Computed values

When holmium antimonide (HoSb) (Fm-3m) is calculated with r2SCAN+rVV10, the interband ε2 at 0.5 eV is 3.7, the interband ε2 at 0.75 eV is 1.1, the interband ε2 at 1 eV is 9.8, the interband ε2 at 1.25 eV is 16, the interband ε2 at 1.5 eV is 13 and the interband ε2 at 2 eV is 12.
We ran hybrid DFT (HSE06) on interstitial H in zinc-blende InP (F-43m) and found that its metastable (0/1-) thermodynamic transition level above the valence band edge is 1.02 eV and its metastable (0/1-) thermodynamic transition level below the conduction band edge is 0.33 eV.
We ran DFT (r2SCAN) on CoPtZn2 (Fm-3m) and found that its interband ε2 at 3 eV is 8.1 and its interband ε2 at 5 eV is 7.0.
Experiment gives unstrained BeGeN2 (Pmc21) a band gap of 4.9 eV (powder, diffuse reflectance). When BeGeN2 (I-42d) (+0.8% biaxial strain in the (001) plane) is calculated with HSE03, the theoretical lowest direct band-gap energy E_dir is 4.228 eV.
When a (010) slab of Ba7Ge6 (Pnma) (terminated by half a plane of Ba over BaGe2) is calculated with DFT (r2SCAN), the WF is 2.26 eV.
We ran r2SCAN+rVV10 on SnP2Se3S3 (R3) and found that its vibrational free energy at 50 K is 41 meV per atom, its vibrational free energy at 100 K is 37 meV per atom, its vibrational free energy at 200 K is 19 meV per atom, its vibrational free energy at 600 K is -134 meV per atom and its vibrational free energy at 1000 K is -358 meV per atom.
We ran r2SCAN+rVV10 on CsGdTe4 (P4/nbm) and found that its cell volume per atom is 37.2 Å^3/atom.
When trigonal La2O2Se (0001)/trigonal La2O3 (0001) is calculated with r2SCAN+rVV10 with HSE06 band edges, the valence band lineup (La2O2Se measured from La2O3) is 1.57 eV and the conduction band lineup (La2O2Se measured from La2O3) is -0.441 eV.
When Ba3Ga4Ge2 (C2/m) is calculated with DFT (r2SCAN), the L* value is 71, the a* (CIELAB colour) is 3, the b* coordinate in CIELAB colour space is 3 and the chroma in the CIE L*a*b* colour space is 4.
We ran r2SCAN+D3(BJ)-ATM on Li2SrSnTeSe3 (Cm) and found that its harmonic mean of the directional hole effective masses is 0.686 m_0.
When CuW2O6 (P4/mmm) is calculated with DFT (r2SCAN), the density is 7.54 g cm⁻³, the E_hull (compound itself excluded from the hull) is 230 meV per atom, the cohesion energy is 5.92 eV/atom and the Fermi-level density of states is 0.28 per eV per atom.
When MnRu2Ir5 (I4/mmm) is calculated with DFT (r2SCAN), the net magnetic moment μ is 0.31 μ_B/atom.